Computed values

r2SCAN+U+rVV10 predicts that In5Ti2Cl12 [C2/m] has an E_hull of 54 meV/atom and a volumetric mass density of 3.65 g/cm3.

GW (G0W0@r2SCAN) gives RuSi4P4 [P1] a calculated bandgap of 1.96 eV. As measured, RuSi4P4 (P1) has a band gap of 1.9 eV (powder, diffuse reflectance).

r2SCAN+rVV10 predicts that chalcopyrite CuBS2 (110)/hexagonal WSe2 (0001) has a work per unit area to separate the interface into two free surfaces of 0.276 J/m^2, a d_min (film–substrate) of 3.44 Å and a dipole potential step across the interface of -0.0410 eV.

r²SCAN predicts that VNiRh2 [P4/mmm] has an EFG Vzz (V) of -1.01 ×10²¹ V/m², a V-site field-gradient asymmetry parameter of 0.00, a modulus of the vanadium nuclear quadrupole coupling e²Qq/h of 1.27 MHz, a highest nuclear quadrupole resonance frequency of vanadium of 0.272 MHz, an EFG Vzz (Ni) of -1.40 ×10²¹ V/m² and a Ni-site field-gradient asymmetry parameter of 0.00.

r²SCAN predicts that RhPtAl4 [P4/mmm] has a volumetric mass density of 6.68 g/cm3, a cohesive energy of 5.09 eV atom⁻¹ and a density of states at the Fermi level of 0.398 per eV per atom.

r2SCAN+U gives Sc2AlMoO6 [R3] (at 300 K) a phononic part of the thermal conductivity of 13 W/(m·K), an isotopically pure lattice thermal conductivity of 13 W/(m·K), a lattice contribution to the thermal conductivity with 100 nm grains of 7.5 W/(m·K), a phonon thermal diffusivity of 4.6 mm²/s, a volumetric specific heat at constant volume of 2.82 MJ/(m³ K) and a heat-capacity-weighted anharmonic linewidth-to-frequency ratio in percent of 1.2.

GW (G0W0@r2SCAN) gives C10H8BrN3O2 [P21/m] (-1% biaxial strain in the (001) plane) a calculated lowest direct band-gap energy E_dir of 4.864 eV.

r²SCAN predicts that CaMg(TeO3)2 [C2/c] has a G-modulus of 18.7 GPa, a Young's modulus of 48.4 GPa, a transverse contraction ratio of 0.29, a volumetric mass density of 4.17 g/cm3, a bulk modulus of 38.5 GPa and a Ranganathan–Ostoja-Starzewski anisotropy index of 2.2.